DFT results

[DFT-r2SCAN] Ge1 Pt5 (space group C2/m): reflectance at a wavelength of 450 nm = 58 %, reflectance at a wavelength of 550 nm = 62 %, reflectance at a wavelength of 633 nm = 66 %, reflectance at a wavelength of 650 nm = 66 %
[DFT-r2SCAN] Ni5 Te4 (space group I4/m): rigidity modulus = 24 GPa, elastic modulus = 66 GPa
[DFT-r2SCAN] Mg4PdPt (space group I422): volume per atom = 18.7 Å3/atom
[r²SCAN+U] C2 Mg1 O6 V1 (space group R-3): Curie-Weiss temperature θCW = -9.5 K
[DFT-r2SCAN] In3Ga8 (space group Immm): Re(ε) at 633 nm = -26, imaginary part of the dielectric constant at a wavelength of 633 nm = 38
[DFT-r2SCAN] alpha-stannous oxide, spin-paired calculation: volume per atom = 17.9 Å3/atom [observed: SnO (P4/nmm): volume = 17.48 Å³/atom (diffraction)]
[DFT-HSE06] KLiPbO3 (space group P21/m): theoretical minimum direct energy gap = 2.81 eV, theoretical band gap with SOC = 2.70 eV, theoretical lowest direct bandgap including spin-orbit interaction = 2.83 eV
[r²SCAN+SOC] Ni1 Pd12 Zn3 (space group P4/mmm): spin part of the magnetisation = 0.11 T
[the study of a defect in DD-RSH-CAM (with r²SCAN+rVV10's lattice and size correction)] Cd3ZnSe4 (space group P-43m), Se on Cd's site: EC − ED (DD-RSH-CAM) = 1.45 eV, acceptor charge transition level (CTL) of the defect above EV in DD-RSH-CAM = 2.01 eV, DD-RSH-CAM depth of the defect's deepest level from the nearer band edge = 0.78 eV
[DFT-r2SCAN] Ca1 F4 La2 S2 (space group I4/mmm): enthalpy of formation = -3.72 eV atom⁻¹
[HSE06+BSE] Al1 B1 Ga4 N6 (space group R3), +2% strain along the [0001] axis, no transverse cell relaxation: index of refraction n at a wavelength of 589 nm accounting for electron-hole attraction = 2.332
[DFT-PBEsol] In3AlSb2As2 (space group R3m), -2.4% biaxial strain in the (0001) plane: lowest zone-centre optic mode frequency (negative when imaginary) = 25.80 cm^-1